First-principles data

## orthorhombic Zn3FeO4 (Amm2, orthorhombic)
r2SCAN+U results
ΔE_hull: 35 meV/atom
density of states at the Fermi level: 0.03 per eV per atom
band value of the electronic specific heat coefficient: 0.48 mJ/(mol K²)
volumetric mass density: 5.47 g/cm^3

## CePd3As2 (C2/m)
r²SCAN results
ΔE_hull: 0.0 meV/atom
cohesion energy: 4.56 eV per atom
density of states at the Fermi level: 0.47 per eV per atom
band value of the electronic specific heat coefficient: 6.72 mJ/(mol K²)
volumetric mass density: 9.19 g/cm^3

## tetragonal Ti5Co4Al (P4/mmm, tetragonal)
r²SCAN results
ΔE_hull: 28 meV/atom
cohesion energy: 4.99 eV per atom
density of states at the Fermi level: 0.49 per eV per atom
band value of the electronic specific heat coefficient: 11.6 mJ/(mol K²)
volumetric mass density: 6.00 g/cm^3

## tetragonal Ba2CuWO6 (I4/mmm, tetragonal)
r²SCAN results
vibrational entropy S_vib at T = 50 K: 21 J/(mol K)
vibrational entropy S_vib at T = 100 K: 72 J/(mol K)
vibrational entropy S_vib at T = 200 K: 167 J/(mol K)
vibrational entropy S_vib at T = 298 K: 242 J/(mol K)
vibrational entropy S_vib at T = 600 K: 397 J/(mol K)
vibrational entropy S_vib at T = 1000 K: 520 J/(mol K)

## rhombohedral calcium titanium trioxide (CaTiO3) (R-3, rhombohedral)
PET-OMAD-S (machine-learned potential) results
average linear thermal expansion coefficient at 300 K: 7.715 ×10⁻⁶ K⁻¹
thermodynamic Grüneisen parameter γth at 300 K: 1.196
isobaric heat capacity at 300 K: 97.30 J/(mol K)
entropy at 298.15 K: 90.10 J/(mol K)
experiment: CaTiO3 (Pnma): heat capacity = 97.69 J/(mol K) (298 K), standard entropy = 93.6 J/(mol K) (298.15 K, evaluated table of thermochemical data); CaTiO3 (orthorhombic perovskite, Pnma): linear thermal expansion coefficient = 11 10⁻⁶/K (293 K, average over axes), Grüneisen parameter = 1.7 (293 K)

## ilmenite CdSnO3 (R-3)
PET-OMAD-S (machine-learned potential) results
average linear thermal expansion coefficient at 300 K: 9.032 ×10⁻⁶ K⁻¹
thermodynamic Grüneisen parameter γth at 300 K: 1.407
isobaric heat capacity at 300 K: 101.70 J/(mol K)
entropy at 298.15 K: 112.80 J/(mol K)

## tetragonal SrV4O9 (P4/n, tetragonal)
r2SCAN+U results
density at 300 K: 3.83 g/cm^3
static bulk modulus: 35 GPa
modulus of hydrostatic compression at a temperature of 0 K: 35 GPa
modulus of hydrostatic compression at a temperature of 300 K: 36 GPa
Cp(300 K): 258 J/(mol K)
specific heat (300 K): 0.593 J g⁻¹ K⁻¹

## cubic beryllium telluride (BeTe) (F-43m, cubic)
r2SCAN, quasi-harmonic to first order, at constant pressure, with the electrons' part, if any results
CP (r²SCAN, T = 300 K): 42.0 J/(mol K)

## monoclinic AsP3 (Pm, monoclinic)
r2SCAN+rVV10 results
heat capacity at 50 K and constant volume: 17.6 J/(mol K)
heat capacity at 100 K and constant volume: 46.8 J/(mol K)
heat capacity at 200 K and constant volume: 78.0 J/(mol K)
heat capacity at 298 K and constant volume: 88.8 J/(mol K)
heat capacity at 600 K and constant volume: 96.8 J/(mol K)
heat capacity at 1000 K and constant volume: 98.8 J/(mol K)

## trigonal Bi4InTe7 (P-3m1, trigonal)
r2SCAN+rVV10 results
ΔE_hull: 19 meV/atom
cohesion energy: 2.81 eV per atom
density of states at the Fermi level: 0.33 per eV per atom
band value of the electronic specific heat coefficient: 9.4 mJ/(mol K²)
volumetric mass density: 7.50 g/cm^3
formation energy E_f calculated with spin–orbit coupling (SOC): -0.216 eV per atom

## hexagonal YHf5 (P-62m, hexagonal)
r²SCAN results
ΔE_hull: 68 meV/atom
cohesion energy: 5.92 eV per atom
density of states at the Fermi level: 0.68 per eV per atom
band value of the electronic specific heat coefficient: 9.66 mJ/(mol K²)
volumetric mass density: 11.5 g/cm^3
formation energy E_f calculated with spin–orbit coupling (SOC): 0.068 eV per atom

## monoclinic Ta5Ni (C2/m, monoclinic)
r²SCAN results
ΔE_hull: 108 meV/atom
cohesion energy: 7.43 eV per atom
density of states at the Fermi level: 0.80 per eV per atom
band value of the electronic specific heat coefficient: 11.28 mJ/(mol K²)
volumetric mass density: 15.82 g/cm^3
formation energy E_f calculated with spin–orbit coupling (SOC): -0.026 eV per atom